{"compound": "trigonal K3HgNp2O9", "space_group": "P-3m1, #164", "method": "HSE06", "computed minimum direct band gap [eV]": 2.08}
{"compound": "B1 YN", "method": "MS2", "computed minimum direct band gap [eV]": 0.80, "experiment": "smallest direct gap 1.45 eV (powder, optical absorption edge)"}
{"compound": "monoclinic RbVBrCl4", "space_group": "C2/m, #12", "method": "HSE06", "computed minimum direct band gap [eV]": 2.43}
{"compound": "cubic LiCuTe", "space_group": "F-43m, #216", "method": "HSE06", "computed minimum direct band gap [eV]": 2.14, "computed SOC-corrected band gap [eV]": 1.75}